{"compound": "LaNiPdAl", "space_group": "P-3m1", "method": "r2SCAN", "volume [A^3/atom]": 19.7}
{"compound": "Ca₃Fe₂CuO₆", "space_group": "C2/m, No. 12", "method": "PBEsol", "volume [A^3/atom]": 11.4}
{"compound": "K₄AgNp₃O₁₂", "space_group": "Im3̄m, No. 229", "method": "r²SCAN+U", "volume [A^3/atom]": 15.4}
{"compound": "Mg2SeTe", "space_group": "I-42d", "system": "+0.75% biaxial strain in the (100) plane", "method": "r2SCAN", "volume [A^3/atom]": 29.9}
{"compound": "Sr₁₀Mg₂Fe₃Mo₅O₃₀", "space_group": "P1̄, No. 2", "method": "r²SCAN+U", "volume [A^3/atom]": 12.3}
{"compound": "Y₄RhBi", "space_group": "P2₁/m, No. 11", "method": "r2SCAN", "volume [A^3/atom]": 28.2}
{"compound": "K₂In₃", "space_group": "I4/mmm, No. 139", "method": "r2SCAN", "volume [A^3/atom]": 35.8}
{"compound": "Rb3La2PrTe6", "space_group": "C2/m", "method": "r²SCAN+rVV10", "volume [A^3/atom]": 40.1}
{"compound": "ordered Sn₀.₇₅Ge₀.₂₅S₂", "space_group": "P1, No. 1", "method": "r2SCAN", "volume [A^3/atom]": 28.2}
{"compound": "A15 Ti₃Pt", "method": "BLYP", "volume [A^3/atom]": 16.7, "experiment": "volume 15.91 Å³/atom (diffraction)"}
{"compound": "Li₂CN₂ (lithium cyanamide)", "space_group": "R3̄m, No. 166", "method": "r²SCAN0", "volume [A^3/atom]": 10.4, "experiment": "Li2CN2 (I4/mmm): volume 11.78 Å³/atom (diffraction)"}
{"compound": "Ga₆N₂P₂SbAs", "space_group": "P1, No. 1", "method": "HSE12s", "volume [A^3/atom]": 18.3}
{"compound": "Zr₄MoPt", "space_group": "F4̄3m, No. 216", "method": "r2SCAN", "volume [A^3/atom]": 21.3}
{"compound": "YCu₅Al₇", "space_group": "Imm2, No. 44", "method": "r2SCAN", "volume [A^3/atom]": 14.6}
{"compound": "RbPBr6", "space_group": "C2/m", "method": "PBEsol", "volume [A^3/atom]": 33.6}
{"compound": "3R-MoS2", "space_group": "R3m", "method": "HSE06+D3", "volume [A^3/atom]": 16.6, "experiment": "volume 17.73 Å³/atom (diffraction)"}